Simulation summary

1. C2H8NO5P (P21/c): r2SCAN+rVV10 carbon 2p occupation number per atom 2.5, C 2p-band center vs. VBM (occupied states) -4.46 eV, hydrogen 1s occupation number per atom 0.5, H 1s-band center vs. VBM (occupied states) -6.19 eV, phosphorus 3p occupation number per atom 1.3, P 3p-band center vs. VBM (occupied states) -4.84 eV
2. orthorhombic KCeUS4 (potassium cerium uranium sulfide) (Imma): r2SCAN+rVV10 magnetization 0.11 T
3. tetragonal LiYF4 (lithium yttrium fluoride) (P4/mmm): LDA computed Eg^dir 7.050 eV; vs measured: LiYF4 (I41/a): optical gap = 10.7 eV (single crystal, reflection spectra)
4. rhombohedral RaMg2(AsO4)2 (R-3): r2SCAN r2SCAN gap without SOC 4.51 eV
5. BaLuIn2 (P4/mmm): vdW-DF-cx (remark: doubtful: it includes the strain energy of another functional's geometry) E_form -0.5 eV per atom
6. tetragonal intermetallic MgIn2Sn2 (P4/mbm): r2SCAN modulus of the indium nuclear quadrupole coupling e²Qq/h 76.1 MHz, highest pure quadrupole resonance frequency of indium 12.1 MHz, tin electric field gradient (Vzz) -9.27 ×10²¹ V/m², asymmetry parameter η of the Sn EFG tensor 0.26
7. monoclinic intermetallic Ca3Mg2In4 (C2/m): r2SCAN unscreened plasma frequency 2.93 eV, RMS Fermi velocity 5.38 ×10⁵ m/s, electrical resistivity times electron MFP 32.4 ×10⁻¹⁶ Ω m², min. plasma freq. 2.54 eV, ωp,max 3.29 eV, electrical resistivity times electron mean free path (ρ·λ) for transport along the best axis 25.8 ×10⁻¹⁶ Ω m²
8. normal spinel MgAl2O4: revPBE computed minimum direct band gap 5.07 eV
9. monoclinic Ga2InSbTe6 (Cm): r2SCAN+D3(BJ) average volume per atom 31 Å3/atom
10. rhombohedral Ba2BiNbO6 (barium bismuth niobium oxide) (R-3): HISS computed Eg^dir 3.685 eV; vs measured: Ba2BiNbO6 (double perovskite, R-3): smallest direct gap = 3.24 eV (film, UV-vis transmission and reflection)
11. rhombohedral ordered Hg0.25Cd0.75S0.5Se0.5 (R3m): PBEsol E_form -0.4 eV per atom
12. triclinic CrSiF6 (P-1), (10-1)-oriented surface, top layer F, then F and F: r2SCAN+U onset of empty surface states below the bulk CB edge 0.96 eV, isotropic surface stress f (tensile positive) 1.8 N/m
13. orthorhombic CSi4 (Imm2), +1.5% biaxial strain in the (001) plane: MEAM (force field) average volume per atom 16 Å3/atom
14. monoclinic InSc3STe5 (Cm): r2SCAN+rVV10 E_form -1.3 eV per atom
15. rhombohedral Ni2AuSi4 (nickel gold silicide) (R-3m): r2SCAN lightness in the CIE L*a*b* color space 75, CIELAB a* 0.00, colour coordinate b* -1, C* value in CIELAB color space 1
16. orthorhombic intermetallic V2CoIr5 (Pbam): r2SCAN absolute local spin moment on Co including SOC 1.29 Bohr magnetons
17. orthorhombic Si2ON2 (Cmc21), N monovacancy (V_N): r2SCAN with HSE06 band edges (remark: further charges may be stable) (+/0) level relative to the valence band maximum 2.99 eV, (+/0) level's depth below the conduction band minimum 3.62 eV, (0/-) level relative to the valence band maximum 3.72 eV, (0/-) level's depth below the conduction band minimum 2.88 eV, (-/2-) level relative to the valence band maximum 6.09 eV, (-/2-) level's depth below the conduction band minimum 0.51 eV
18. BaAuZnGa2 (I-4m2): PBEsol D(E) averaged from about 0.2 eV below to about 0.2 eV above EF 0.608 states/eV per atom, orientationally averaged unscreened plasma frequency 4.851 eV, intraband plasma energy for polarisation parallel to the basal plane 4.922 eV, ωp ∥ c 4.708 eV, ρ × λ (directional average) 13.52 10⁻¹⁶ Ω m², product of resistivity and electron mean free path in the ab plane 12.15 10⁻¹⁶ Ω m²
19. monoclinic ordered MgSnAs1.5P0.5 (C2), electrons: r2SCAN + SOC thermopower S with 1e+18 carriers/cm³ at 900 K -414 μV/K, thermopower S with 1e+19 carriers/cm³ at 900 K -240 μV/K, thermopower S with 1e+20 carriers/cm³ at 900 K -170 μV/K
20. monoclinic Ba2BiPdO6 (barium bismuth palladium oxide) (C2/m): r2SCAN barium 5p occupation number per atom 5.9, Ba 5p-band center vs. VBM (occupied states) -10.76 eV, bismuth 6s occupation number per atom 1.0, Bi 6s-band center vs. VBM (occupied states) -8.91 eV, bismuth 6p occupation number per atom 1.1, Bi 6p-band center vs. VBM (occupied states) -4.06 eV
21. monoclinic YTiO3F (C2/m): r2SCAN Y-projected ⟨ωph⟩ 186 cm^-1, Ti-projected ⟨ωph⟩ 327 cm^-1, O-projected ⟨ωph⟩ 442 cm^-1, F-projected ⟨ωph⟩ 259 cm^-1
22. Dion–Jacobson RbNdTa2O7 (P4/mmm), electrons: HSE06 thermopower S with 1e+18 carriers/cm³ at 900 K -582 μV/K, thermopower S with 1e+19 carriers/cm³ at 900 K -384 μV/K, thermopower S with 1e+20 carriers/cm³ at 900 K -194 μV/K, thermopower S with 1e+21 carriers/cm³ at 900 K -56 μV/K
23. tetragonal GdCo4B4 (gadolinium cobalt boride) (P42/nmc): r2SCAN magnetization 1.28 T, spin polarization at EF 63 %
24. GaN with an a-Al0.9B0.1O0.33N0.78 overlayer: r2SCAN with hybrid band edges (remark: a learned potential made the glass) VBO (hole barrier) -0.220 eV